Calculated properties

Compound & Symmetry & Case & Method & Volume [Å3/atom] & observed \\
\hline
LaYO3 & R-3c & - & GGA-PBEsol & 15.1 & - \\
RhTe & P63/mmc & - & PET-OMat-S (machine-learned potential) & 20.3 & volume = 19.51 Å³/atom (diffraction) \\
cubic Ca$_{2}$Ge & - & - & PET-OMAD-S (machine-learned potential) & 30.0 & Ca2Ge (P63mc): volume = 31.39 Å³/atom (diffraction) \\
FeCuOF$_{3}$ & P2$_{1}$, monoclinic & - & r²SCAN+rVV10 & 11.0 & - \\
beta-cristobalite SiO$_{2}$ & I-42d, tetragonal & - & r²SCAN & 15.0 & SiO2 (P3221): volume = 12.56 Å³/atom (diffraction) \\
RbCs$_{2}$I$_{3}$ & P4/mmm, tetragonal & - & HSEsol & 44.6 & - \\
WZ GaAs & - & - & GGA-PBEsol & 22.7 & GaAs (F-43m): volume = 22.59 Å³/atom (diffraction) \\
SrAgBi & P63/mmc & - & GGA-PBE & 30.9 & volume = 29.10 Å³/atom (diffraction) \\
SrFeP & P4/nmm & - & r²SCAN+rVV10 & 22.6 & - \\
TaMo5Pt2 & P-4m2 & - & r²SCAN & 15.8 & - \\
2H-AlAuO$_{2}$ & P6$_{3}$/mmc, hexagonal & - & r²SCAN & 11.2 & - \\
cubic Laves phase W$_{2}$Hf & - & -1% axial strain in the [111] direction & PET-OMAD-S (machine-learned potential) & 17.8 & unstrained W2Hf (Fd-3m): volume = 18.28 Å³/atom (diffraction) \\
ErScO3 & Pnma & - & r²SCAN & 12.0 & - \\
PdRb$_{2}$Se$_{3}$S$_{3}$ & Pm, monoclinic & - & r²SCAN+rVV10 & 27.3 & - \\
Bi$_{2}$I$_{4}$O$_{13}$ & P2$_{1}$2$_{1}$2$_{1}$, orthorhombic & - & r²SCAN & 15.9 & volume = 15.62 Å³/atom (163 K, diffraction) \\
Fe$_{2}$CaSiN$_{4}$ & Pmn2$_{1}$, orthorhombic & - & r²SCAN & 11.8 & - \\
Bi2BrF5 & Pm & - & r²SCAN+rVV10 & 16.1 & - \\
antifluorite Na2Se & Fm-3m & - & GGA-PBEsol & 26.0 & volume = 26.31 Å³/atom (diffraction) \\
C7Si & P3m1 & - & GGA-PBE & 6.9 & - \\
ScThAs & I4/mmm, tetragonal & - & r²SCAN & 24.1 & - \\
SiGe & P-3m1, trigonal & - & GGA-PBEsol & 21.3 & - \\
rock-salt SnSb & - & - & PW91 & 30.1 & volume = 28.79 Å³/atom (diffraction) \\
SnMg$_{8}$Ge$_{3}$ & Pm-3m, cubic & - & PET-OMAD-S (machine-learned potential) & 22.4 & - \\
Ni$_{5}$La$_{2}$B$_{4}$ & C2/m, monoclinic & - & GGA-PBE & 12.9 & volume = 12.73 Å³/atom (diffraction) \\